First-principles data

MgYPt2 (P4/mmm), (110)-oriented surface, film thickness 9.8 Å by PBEsol -> density of states within about 0.2 eV of the Fermi level 0.361 states/eV per atom
ScZrZn6 (P-6m2) by AM05 -> density of states within about 0.2 eV of the Fermi level 0.393 states/eV per atom
PrFe2 (Fd-3m) by mTASK (remark: doubtful: the run may have ended in a false, metastable or unconverged electronic or spin state) -> density of states within about 0.2 eV of the Fermi level 1.973 states/eV per atom, spin polarisation near the Fermi level 47.91 %, largest spin moment on one atom 2.439 μB
Ti3Li (P4/mmm) by r2SCAN -> density of states within about 0.2 eV of the Fermi level 1.093 states/eV per atom, mean Fermi velocity 1.729 10⁵ m/s
SrAgIn (Imm2) by LDA -> density of states within about 0.2 eV of the Fermi level 0.582 states/eV per atom
Mo7Rh (P4/mmm) by PBEsol -> density of states within about 0.2 eV of the Fermi level 1.032 states/eV per atom, shear modulus (Hill average) 105.1 GPa, Young's modulus (Hill average) 280.0 GPa, elastic constant C11 421.3 GPa, elastic constant C12 193.6 GPa, elastic constant C13 210.4 GPa
Ti3Pt4 (I4/mmm) by HSE06 -> density of states within about 0.2 eV of the Fermi level 0.432 states/eV per atom
AgSnF6 (P-1), biaxially strained by -1.5% in the (001) plane by r2SCAN -> density of states within about 0.2 eV of the Fermi level 0.612 states/eV per atom, energy relative to the unstrained cell 0.516 meV/atom, mean in-plane stress, positive in tension -0.391 GPa
Ta5C3P2 (R-3m), +1.5% uniaxial deformation along [0001] by PBEsol -> density of states within about 0.2 eV of the Fermi level 0.263 states/eV per atom, energy relative to the unstrained cell 2.707 meV/atom, uniaxial stress, positive in tension 4.720 GPa
Pb2C (I-4m2) by LDA -> density of states within about 0.2 eV of the Fermi level 0.442 states/eV per atom
ZrPtSe2Te2 (Cm) by r2SCAN+rVV10 -> density of states within about 0.2 eV of the Fermi level 0.170 states/eV per atom
Ti3Pt5 (P4/mmm), (110)-oriented surface, film thickness 9.3 Å by PBEsol -> density of states within about 0.2 eV of the Fermi level 0.700 states/eV per atom
Ti2PtAl3 (R-3m) by r2SCAN -> density of states within about 0.2 eV of the Fermi level 0.856 states/eV per atom
FeGe2 (I4/mcm) by HSE06 -> density of states within about 0.2 eV of the Fermi level 0.249 states/eV per atom, spin polarisation near the Fermi level 31.94 %, largest spin moment on one atom 2.678 μB; vs measured: ordered moment 1 μB (for Fe, 4.2 K, approximate)
ScHf3Pt2, (110) film, about 8 Å thick (on the ordered crystal's own axes) by HSE06 -> density of states within about 0.2 eV of the Fermi level 0.529 states/eV per atom
PdAu4Ag3, (100) film, about 10 Å thick ({110} on the underlying tetragonal axes), with Cu for the outermost Ag by optPBE-vdW -> density of states within about 0.2 eV of the Fermi level 0.280 states/eV per atom
Ag5Y (P4/mmm), lattice parameters set to Mg5Y values by optB88-vdW -> density of states within about 0.2 eV of the Fermi level 0.550 states/eV per atom
Li2HfZn3 (P4/mmm) by r2SCAN -> density of states within about 0.2 eV of the Fermi level 0.475 states/eV per atom
Hf5Au (Cmmm) by PBEsol -> density of states within about 0.2 eV of the Fermi level 1.175 states/eV per atom, shear modulus (Hill average) 36.43 GPa, Young's modulus (Hill average) 99.50 GPa, Poisson's ratio (Hill average) 0.366, longitudinal speed of sound in a polycrystal 3.413 km/s, transverse speed of sound in a polycrystal 1.571 km/s
Au4Zn2Al (I4/mmm), biaxially strained by +1.6% in the (001) plane by PBEsol -> density of states within about 0.2 eV of the Fermi level 0.293 states/eV per atom, mean in-plane stress, positive in tension 0.683 GPa
MoReGaC (P-3m1), lattice parameters set to MoMnGaC values by HISS -> density of states within about 0.2 eV of the Fermi level 0.495 states/eV per atom
Cr6AlGaN2 (Fm-3m) by LDA -> density of states within about 0.2 eV of the Fermi level 1.037 states/eV per atom
AuSbS (C2/m) by HSE06 -> density of states within about 0.2 eV of the Fermi level 0.159 states/eV per atom
SrIr2CuGa4 (R-3m), (11-20) surface, 10.6 Å film by HSE06 -> density of states within about 0.2 eV of the Fermi level 0.333 states/eV per atom
La2Zn2Cu (C2/m) by PBEsol+SOC -> density of states within about 0.2 eV of the Fermi level 0.800 states/eV per atom
PtNi3SiGe (P-6m2) by vdW-DF-C09 -> density of states within about 0.2 eV of the Fermi level 0.601 states/eV per atom
In2Au2Sn (P2_1/m) by PBEsol -> density of states within about 0.2 eV of the Fermi level 0.329 states/eV per atom
LaNb2Al4 (I4/mmm), (100)-oriented surface, film thickness 14.0 Å by r2SCAN -> density of states within about 0.2 eV of the Fermi level 0.656 states/eV per atom
Mo2Co3Ag (P-6m2), lattice parameters set to Mo2Co3Ni values by r2SCAN -> density of states within about 0.2 eV of the Fermi level 0.831 states/eV per atom, spin polarisation near the Fermi level -21.97 %, largest spin moment on one atom 1.508 μB
GeSi (Iba2) by PBEsol -> density of states within about 0.2 eV of the Fermi level 0.182 states/eV per atom
NiPt (Amm2) by r2SCAN -> density of states within about 0.2 eV of the Fermi level 1.088 states/eV per atom, spin polarisation near the Fermi level -72.31 %, largest spin moment on one atom 0.971 μB; vs measured: Ni0.5Pt0.5 (alloy, Fm-3m): ordered moment 0.28 μB (for Ni, magnetic diffuse neutron scattering)
BaAuCdGe2 (I-4m2) by PBEsol -> density of states within about 0.2 eV of the Fermi level 0.276 states/eV per atom